DFT results

DyNiSb (F-43m) | vdW-DF2 | formation energy per atom: -0.81 eV/atom
orthorhombic bismuth selenide (Pnma, #62) | r2SCAN+rVV10 | formation energy per atom: -0.43 eV/atom; vs experiment: Bi2Se3 (R-3m): formation enthalpy -139.6 kJ/mol, or -0.2894 eV/atom (powder, 298 K, EMF of concentration cells)
Ti4MnRh3 (P4/mmm, #123) | r2SCAN meta-GGA | formation energy per atom: -0.67 eV/atom
TlYbSe2 (R-3m, #166) | r2SCAN+rVV10 | formation energy per atom: -1.41 eV/atom
Li3ScO3 (P1) | r2SCAN+rVV10 | formation energy per atom: -2.71 eV/atom
MoTe2 (molybdenum ditelluride) (R32, #155) | r2SCAN+D4 | formation energy per atom: -0.29 eV/atom; vs experiment: MoTe2 (P21/m): formation enthalpy -84 kJ/mol (powder, 298.15 K, quoted from O'Hare and Hope)
Mg3WO6 (P21/c, #14) | r2SCANh | formation energy per atom: -2.71 eV/atom
ZrNbMo (P3m1, #156) | HSE06 hybrid DFT | formation energy per atom: 0.03 eV/atom
BaNiUSe3 (Cmcm, #63) | r2SCAN+rVV10 | formation energy per atom: -1.57 eV/atom
NixPd1−xSi (x = 0.5) (Pnma, #62), random mixed crystal | r2SCAN meta-GGA | formation energy per atom: -0.46 eV/atom
MgGdPd4In2 (R-3m, #166) | DFT (PBEsol) | formation energy per atom: -0.72 eV/atom
BaZnOS (barium zinc oxysulfide) (Cmcm, #63) | r2SCAN+rVV10 | formation energy per atom: -2.10 eV/atom
PrFeO3 (Pnma, #62) | r2SCAN+U | formation energy per atom: -2.78 eV/atom; vs experiment: formation enthalpy -1365 kJ/mol, or -2.829 eV/atom (compiled experimental thermochemistry)
beta-tetraarsenic tetrasulfide | HSE06+D3 | formation energy per atom: -0.13 eV/atom; vs experiment: formation enthalpy -31 kJ/mol for AsS (β, 298.15 K)
NaBC (P63/mmc) | TM (remark: doubtful: it includes the strain energy of another functional's geometry) | formation energy per atom: -0.07 eV/atom
TiVRu2Si4 (P4/mmm, #123) | PET-OMat-S (machine-learned potential) | formation energy per atom: -0.41 eV/atom
Ca3AgAu2 (P4/mmm, #123) | r2SCAN meta-GGA | formation energy per atom: -0.64 eV/atom
Al6P3As2Sb (P3m1, #156) | PET-MAD-S 1.6 (machine-learned potential) | formation energy per atom: -0.57 eV/atom
V16Cd8C11 (R-3m) | r2SCAN meta-GGA | formation energy per atom: -0.45 eV/atom
Ba2ScInS5 (Cmc21) | r2SCAN+rVV10 | formation energy per atom: -1.98 eV/atom
AgGaTe2 (silver gallium telluride) (I-42d, #122) | DFT (PBEsol) | formation energy per atom: -0.23 eV/atom; vs experiment: formation enthalpy -140.2 kJ/mol
Ti3NbB4 (R-3m, #166) | r2SCAN meta-GGA | formation energy per atom: -0.47 eV/atom
Zn3MnS4 (Pmn21, #31) | r2SCAN meta-GGA | formation energy per atom: -0.94 eV/atom
Rb2W2O7 (P21/c) | r2SCAN meta-GGA | formation energy per atom: -2.39 eV/atom
In5GaAs2Sb4 (Cm, #8) | DFT (PBEsol) | formation energy per atom: -0.10 eV/atom
Sc3Ni2Si3 (Cmcm, #63) | r2SCAN meta-GGA | formation energy per atom: -0.90 eV/atom
Sr3Al3Ge2SbO14 (P321, #150) | r2SCAN meta-GGA | formation energy per atom: -2.77 eV/atom
SbSe2 (P-3m1, #164) | r2SCAN+rVV10 | formation energy per atom: -0.18 eV/atom
C24H8O6 (P21/c, #14) | r2SCAN+rVV10 | formation energy per atom: -0.25 eV/atom
CaCuZn2Se4 (I-42m, #121) | AM05 (remark: doubtful: it includes the strain energy of another functional's geometry) | formation energy per atom: -0.69 eV/atom
Cs2Na2Mg4As3P (I4mm, #107) | SCAN+rVV10 | formation energy per atom: -0.73 eV/atom
Cu2CdSnSe3Te (Amm2, #38) | r2SCAN meta-GGA | formation energy per atom: -0.39 eV/atom